Q: What does r2SCAN+rVV10 give for CaHSBr (P63mc)?
A: The volumetric mass density is 2.61 g/cm^3, the energy above the lowest-energy combination of other phases is 29 meV/atom and the E_coh per atom is 3.80 eV per atom.

Q: What does r2SCAN+rVV10 give for Ba3Ca3GaBi2F (Amm2)?
A: The formation energy is -1.36 eV per atom.

Q: What does r2SCAN give for Ti2Si3O10 (Fdd2)?
A: The volumetric mass density is 3.10 g/cm^3, the energy above the lowest-energy combination of other phases is 113 meV/atom and the E_coh per atom is 6.48 eV per atom.

Q: What does PBE0@PBE give for rock-salt SrO?
A: The calculated E_g^dir is 5.837 eV.
Experiment gives it a smallest direct gap of 5.79 eV (at X, at an unstated temperature, by optical measurements, on a single crystal).

Q: What does PBEsol give for NiAs-type PdTe?
A: The density of states N(E) averaged over approximately E_F ± 0.2 eV is 0.472 states/eV per atom, the Fermi velocity averaged over the Fermi surface is 6.004 10⁵ m/s, the free-carrier plasma energy in the c direction is 6.815 eV, the (ρλ)_avg over directions is 9.381 10⁻¹⁶ Ω m², the in-plane ρλ product is 11.60 10⁻¹⁶ Ω m² and the c-axis resistivity–mean free path product is 6.787 10⁻¹⁶ Ω m².

Q: What does r2SCAN give for a free-standing 2D crystal of HfS2 (-1.5% biaxial strain in its plane)?
A: The lowest zone-center optical phonon frequency (negative if imaginary) is 159.7 cm-1.

Task: estimate the PBE result for fluorite-type PtGa2 (Fm-3m) (-1% biaxial strain in the (110) plane).
Answer: atomic volume 18.0 Å3/atom
As measured, unstrained PtGa2 (Fm-3m) has a volume of 17.21 Å³/atom (diffraction).

Task: estimate the r2SCAN+rVV10 result for NaFe4S4 (P2/m).
Answer: volumetric mass density 3.54 g/cm^3, energy above the lowest-energy combination of other phases 33 meV/atom and E_coh per atom 4.31 eV per atom

Q: What does r2SCAN+rVV10 give for KTlO2 (I4/mcm)?
A: The formation energy is -1.06 eV per atom.

Q: What does r2SCAN give for Nb4NiSi (P4/mcc)?
A: The volumetric mass density is 7.96 g/cm^3, the energy above the lowest-energy combination of other phases is 41 meV/atom, the E_coh per atom is 6.24 eV per atom and the N(E_F) is 0.86 per eV per atom.

Q: What does PBEsol give for Ti2RuMo (P4/mmm)?
A: The density of states N(E) averaged over approximately E_F ± 0.2 eV is 0.734 states/eV per atom, the Fermi velocity averaged over the Fermi surface is 5.258 10⁵ m/s, the shear modulus (VRH average) is 82.11 GPa, the E_Hill is 217.9 GPa, the single-crystal elastic constant C11 is 340.9 GPa and the single-crystal elastic constant C12 is 158.1 GPa.

Task: estimate the PBE+D3(BJ) result for rock-salt RbCl (Fm-3m) (at 0.5 GPa).
Answer: atomic volume 35.4 Å3/atom
Measurements on RbCl (Fm-3m) at ambient pressure find a volume of 35.60 Å³/atom (diffraction).

Task: estimate the MACE-MPA-0 (machine-learned potential) result for B2 ScCu.
Answer: bulk modulus B_0 79 GPa

Q: What does a learned potential, harmonic, on a structure that the potential relaxed and DFT didn't give for PdBi (Cmcm)?
A: The frequency of the softest zone-centre optic mode with a machine-learning interatomic potential (negative when imaginary) is 57 cm-1, the MLIP highest zone-center phonon frequency without the non-analytical correction is 145 cm-1, the lowest vibrational wavenumber among modes that double the unit cell (machine-learned force field, negative when imaginary) is -47 cm-1, the largest imaginary phonon frequency from a machine-learning potential (given as negative, 0 if none) is -47 cm-1 and the MLIP maximum phonon frequency is 149 cm-1.

Task: estimate the r2SCAN result for SnZnSe2 (P-4m2).
Answer: formation energy -0.40 eV per atom

Q: What does r2SCAN give for PdZr2Se2S2 (Pm)?
A: The volumetric mass density is 5.49 g/cm^3, the energy above the lowest-energy combination of other phases is 36 meV/atom and the E_coh per atom is 5.19 eV per atom.

Task: estimate the rev-vdW-DF2 result for CsNaBaO2 (P-3m1).
Answer: atomic volume 22.3 Å3/atom

Task: estimate the LDA result for a free-standing 2D crystal of 1T-TaS2 (1 layer).
Answer: cleaving energy 0.31 J m-2

Task: estimate the r2SCAN+U result for AgTiF6 (P21/c).
Answer: maximum atomic magnetic moment μ_max 0.47 Bohr magnetons, saturation magnetization 0.00 T and min(E_non-FM) − E_FM -66 meV per magnetic atom

Task: estimate the PBE result for BaRh2B2C (I4/mmm).
Answer: shear modulus G 47 GPa and elastic modulus 128 GPa

Task: estimate the LDA result for K2Te (Fm-3m).
Answer: calculated E_g^dir 2.262 eV

Task: estimate the SevenNet-0 (machine-learned potential) result for IrPt3GeSi3 (Pm).
Answer: lowest zone-center optical phonon frequency (negative if imaginary) 14.72 cm-1

Q: What does r2SCAN give for HfN (P63/mmc)?
A: The ρ_ph(300 K) along the most conductive axis is 20.04 uOhm cm, the ratio of the largest to the smallest principal resistivity is 2.20, the r2SCAN electron-phonon resistivity at 77 K in the Ziman approximation is 3.47 uOhm cm, the r2SCAN phonon-limited TCR at 300 K is 0.437 % per K, the Drude momentum relaxation time at T = 300 K calculated with r²SCAN is 24.2 fs and the Drude plasma frequency calculated with r2SCAN is 2.53 eV.
As measured, HfN (Fm-3m) has a plasma energy of 7.3 eV (film, 295 K, Drude-Lorentz fit to published optical spectra).

Task: estimate the PBE result for NaCl-type AgI.
Answer: formation energy -0.28 eV per atom
In the lab, AgI (phase not stated) shows a formation enthalpy of -62.3 kJ/mol (298 K).

Task: estimate the LDA result for KLi3F4 (Pm-3m) (remark: doubtful: the cell and its end members may not have kept one structure).
Answer: mixing enthalpy with respect to Fm-3m LiF and Fm-3m KF 334.2 meV/atom

Task: estimate the HSE06 result for KBr2 (I4/mmm).
Answer: calculated E_g (direct) 2.66 eV

Q: What does HSE06 give for Ba3SiO5 (I4/mcm)?
A: The calculated VBM–CBM gap is 4.97 eV.

Task: estimate the r2SCAN result for La3LuSb2 (P-4m2) (remark: the magnetic order is undecided).
Answer: magnetization M 0.02 Bohr magnetons per atom

Q: What does PBEsol give for Pd2AgCd (I4/mmm)?
A: The logarithmically averaged phonon energy ħω_log is 12.5 meV and the λ⟨ω²⟩ is 19 meV².

Task: estimate the r2SCAN result for CrNiP (Pnma).
Answer: volumetric mass density 6.62 g/cm^3, energy above the lowest-energy combination of other phases -121 meV/atom, E_coh per atom 4.45 eV per atom and N(E_F) 0.15 per eV per atom

Q: What does r2SCAN+rVV10 give for ZrBr2 (P63/mmc)?
A: The magnetization M is 0.00 Bohr magnetons per atom.

Task: estimate the MACE-MPA-0+D3(BJ) (machine-learned potential) result for ordered HfSn0.5Ge0.5O4 (Pm).
Answer: bulk modulus B_0 140 GPa